According to GGA-PBEsol, D019 V3Sn (biaxially strained by -1% in the (0001) plane) has a volume of 14.9 Å³ per atom. In experiments on unstrained V3Sn (P63/mmc), the volume is 15.99 Å³/atom (diffraction).
At the PET-OMat-S (machine-learned potential) level, As4GeS8 (F-43m, No. 216) shows a volume of 23.4 Å³ per atom.
According to GGA-PBEsol, V3Ta2NbC6 (P-3m1, No. 164) has a volume of 9.9 Å³ per atom.
According to r2SCAN+U, PbFeNpO6 (P-31c) has a volume of 14.8 Å³ per atom.
According to MACE-MPA-0 (machine-learned potential), monoclinic In2Ge2O7 has a volume of 13.5 Å³ per atom. When it is measured, the volume is 12.73 Å³/atom (300 K, diffraction).
At the DFT-LDA level, GaAl4P4As (R3m, No. 160) shows a volume of 20.4 Å³ per atom.
According to r2SCAN+rVV10, FrBaVSe4 (P21/m, No. 11) has a volume of 33.3 Å³ per atom.
At the r2SCAN meta-GGA level, Ca2MgSiF2 (P63/mmc, No. 194) shows a volume of 19.2 Å³ per atom.
According to GGA-PBEsol, NbZrCN (R3m, No. 160) has a volume of 11.5 Å³ per atom.
At the r2SCAN meta-GGA level, CoNi3Si8 (C2/m, No. 12) shows a volume of 12.7 Å³ per atom.
At the r2SCAN meta-GGA level, MnAl2 (Immm, No. 71) shows a volume of 14.2 Å³ per atom.
At the PET-OMAD-S (machine-learned potential) level, L12 Mg3In (Pm-3m) shows a volume of 22.0 Å³ per atom.